First-principles data

Crystal	Symmetry	System	Functional	Remark	Result	lab value
In2 Rh1	Fm3̄m	-	r²SCAN	-	bulk modulus K 107 GPa	-
Sn4GeSi3	P3m1	-	vdW-DF3-opt2	-	electronic DOS in a window of about ±0.2 eV centered on the Fermi energy 0.265 states/eV per atom	-
Cl8 Cs1 Mg1 Mn2	P3̄	-	r2SCAN+U+rVV10	-	magnetization M 0.75 Bohr magnetons per atom	-
La4NiZr2N7	Immm	-	r²SCAN	-	calculated bandgap 0.00 eV	-
amorphous Ge₀.₂₄Te₀.₃₆Se₀.₄	-	-	r2SCAN with HSE06's shift	a learned potential made the glass	optical constant n at 1550 nm 3.087	-
C₁₀H₂₈Cl₄N₄O₄	P1̄	-	r2SCAN+rVV10	-	electron DOS effective mass 2.0 m0; effective density of states in the conduction band at 300 K 7.1e+19 cm^-3; spacing of the two lowest CBs 0.10 eV; effective mass of holes 9.4 m0; mdh* 11 m0; 300 K effective density of valence-band states NV 8.9e+20 cm^-3	-
Ti8NbVCo2	I4/mmm	-	PET-OMat-S (machine-learned potential)	doubtful: it relaxed to a cell whose proportions differ from the given one's by over 8%	bulk modulus K 123 GPa	-
Co3O2F4	P-1	-	r2SCAN+U	-	shear modulus 51.8 GPa; elastic modulus (E) 137 GPa; Poisson's ratio 0.32; mass density 4.79 g/cm³; incompressibility K 125 GPa; A^U 1.9	-
Ag2 S3 Se1 Si1 Zn1	Cm	-	LDA	-	CBM effective mass 0.16 m0	-
Ba4Nb2O9	P63/m	Ti on Nb's site	r2SCAN with HSE06 band edges	-	N_unpaired (q = +1) 0.00; N_unpaired (q = 0) 1; N_unpaired (q = -1) 0.00	-
Mg2 O3 Zn1(110)	Cmc2₁	-	the study of adsorption in HSE06 (starting from r2SCAN's structures)	at this coverage	energy of hydrogen adsorption with the Heyd–Scuseria–Ernzerhof (HSE06) functional 0.787 eV	-
germania	Pna2₁	at 300 K	r²SCAN	-	κ_lat 6.9 W/mK; κL (isotopically pure) 7.0 W/mK; κph with boundary scattering for 100 nm grains 4.9 W/mK; lattice contribution to the thermal diffusivity 3.7 mm²/s; volumetric heat capacity at constant volume 1.88 MJ/(m³ K); Cv-weighted anharmonic phonon linewidth as % of frequency 1.9	GeO2 (P42/mnm): thermal conductivity 52.9 W/(m K) (film, 1100 nm, along c, 300 K, time-domain thermoreflectance)